{"formula": "rock-salt zirconium nitride", "sg": "No. 225", "xc": "r2SCAN", "electron-phonon coupling constant λ": 0.854, "electrons' mean free path at 300 K [nm]": 4.726, "expt.": "electron–phonon coupling constant 0.627 (by McMillan's formula from the critical temperature)"}
{"formula": "RuGdSr2O6", "sg": "No. 14", "xc": "r2SCAN", "largest altermagnetic splitting [eV]": 0.13, "mean altermagnetic splitting [eV]": 0.018, "lead of the best altermagnetic order over the best other [meV per magnetic atom]": 1.5}
{"formula": "SnPdDy", "sg": "No. 62", "xc": "PBE", "density [g/cm³]": 9.62, "energy above competing phases [meV/atom]": 16, "states at Fermi level [per eV per atom]": 0.48}
{"formula": "Sr2Fe2O5", "sg": "I4/mmm", "xc": "r2SCAN+rVV10", "net magnetic moment [μB/atom]": 1.11}
{"formula": "Pb4CaTe5", "sg": "No. 166", "xc": "r2SCAN+rVV10", "density [g/cm³]": 7.36}
{"formula": "Ni2HfSi2", "sg": "No. 139", "xc": "PBEsol", "remark": "without LO-TO splitting", "highest zone-center phonon frequency [cm-1]": 520}
{"formula": "AcCsTe2", "sg": "No. 166", "xc": "PBE", "density [g/cm³]": 5.44, "cohesive energy [eV/atom]": 3.82}
{"formula": "antifluorite sodium sulfide", "sg": "No. 225", "case": "pressure: 2 GPa", "xc": "PBE", "mean electron effective mass [m_e]": 0.29}
{"formula": "Li3SF", "sg": "No. 194", "xc": "r2SCAN", "density [g/cm³]": 1.74, "energy above competing phases [meV/atom]": 86, "cohesive energy [eV/atom]": 3.80}
{"formula": "NaMgAlCN2F4", "sg": "No. 62", "xc": "HSE06, on the structure from r2SCAN", "electronic permittivity in HSE06": 2.30}
{"formula": "Ir2YLu", "sg": "No. 225", "xc": "PBE", "net magnetic moment [μB/atom]": 0.00}
{"formula": "Ni2PO4Cl", "sg": "No. 141", "xc": "r2SCAN+U", "largest atomic moment [μB]": 1.67, "magnetisation [T]": 0.00, "lead of parallel spins over the best other order [meV per magnetic atom]": -17.3}
{"formula": "TlNa3Cl4", "sg": "No. 221", "xc": "r2SCAN", "density [g/cm³]": 3.27, "energy above competing phases [meV/atom]": 79}
{"formula": "bcc lithium", "case": "-0.8% equibiaxial strain in (001)", "xc": "rev-vdW-DF2", "density of states within about 0.2 eV of the Fermi level [states/eV per atom]": 0.483, "mean Fermi velocity [10⁵ m/s]": 8.359, "Drude plasma energy (mean over directions) [eV]": 6.691, "Drude plasma energy (in the basal plane) [eV]": 6.695, "Drude plasma energy (along c) [eV]": 6.683, "resistivity times mean free path, ρλ (mean over directions) [10⁻¹⁶ Ω m²]": 9.480, "expt.": "unstrained Li (Im-3m): plasma energy 6.4 eV (Drude fit to optical data)"}
{"formula": "FeF4 (iron tetrafluoride)", "sg": "No. 63", "xc": "r2SCAN+U", "formation energy [eV/atom]": -2.03}
{"formula": "NH4SnN2I3", "sg": "No. 160", "xc": "r2SCAN", "density [g/cm³]": 2.92, "energy above competing phases [meV/atom]": 34, "cohesive energy [eV/atom]": 3.17}
{"formula": "ZrO2 (zirconia)", "sg": "No. 62", "xc": "r2SCAN, of the electrons alone, at long wavelengths", "refractive index": 2.165, "birefringence": 0.083, "expt.": "ZrO2 (baddeleyite, P21/c): size of the birefringence 0.07 (greatest minus least index); ZrO2 (cubic, Fm-3m): refractive index 2.18 (at 589 nm, cubic zirconia)"}
{"formula": "calcium carbide-I", "sg": "No. 139", "case": "+1.5% uniaxial deformation along [110]", "xc": "r2SCAN", "calculated band gap [eV]": 1.73}
{"formula": "TcAsP3", "sg": "No. 2", "xc": "r2SCAN", "density [g/cm³]": 5.25, "energy above competing phases [meV/atom]": 28, "cohesive energy [eV/atom]": 4.25}
{"formula": "In3Ag12Tm5", "sg": "No. 166", "case": "spin polarization neglected", "xc": "PBE", "volume [Å³/atom]": 20.6}
{"formula": "Rh2Hf2SiTe", "sg": "No. 115", "xc": "r2SCAN", "net magnetic moment [μB/atom]": 0.00}
{"formula": "MnKS2", "sg": "No. 119", "xc": "r2SCAN", "largest atomic moment [μB]": 3.71, "magnetisation [T]": 0.50, "size of the spin polarisation at Fermi level [%]": 100, "lead of parallel spins over the best other order [meV per magnetic atom]": 29.8}
{"formula": "NiBr2 (nickel bromide)", "sg": "No. 166", "case": "2D form, N = 4 layers", "xc": "MACE-MPA-0+D3(BJ) (machine-learned potential)", "cleavage energy [J/m2]": 0.29}
{"formula": "NbW2S4Se2", "sg": "No. 8", "case": "2D form, N = 2 layers", "xc": "PBE+D3(BJ)", "cleavage energy [J/m2]": 0.60}